Simulation summary

## zinc germanate in Cmmm
OFR2 results
volume: 10 Å³ per atom
measured: Zn2GeO4 (R-3): volume 13.41 Å³/atom (diffraction)

## Ti$_3$NiO in Cmcm
r2SCAN results
mean Bader charge (Ti): 1.18 e
mean Bader charge (Ni): -2.03 e
mean Bader charge (O): -1.50 e

## Mg$_3$Fe$_3$(PO$_4$)$_4$ in P1
r²SCAN+U results
elastic constant (C24): 1.7 GPa
elastic constant (C25): -0.7 GPa
elastic constant (C26): 13.1 GPa
elastic constant (C34): -0.9 GPa
elastic constant (C35): -3.6 GPa
elastic constant (C36): -7.4 GPa

## BaAl$_4$S$_7$ in Pmn2$_1$, temperature: 300 K
r2SCAN results
lattice thermal conductivity: 1.1 W/(m K)
isotopically pure lattice thermal conductivity: 1.1 W/(m K)
lattice thermal conductivity in 100 nm grains: 1.0 W/(m K)
lattice thermal diffusivity: 0.72 mm²/s
isochoric heat capacity: 1.54 MJ/(m³ K)
heat capacity weighted anharmonic linewidth percent of frequency: 2.7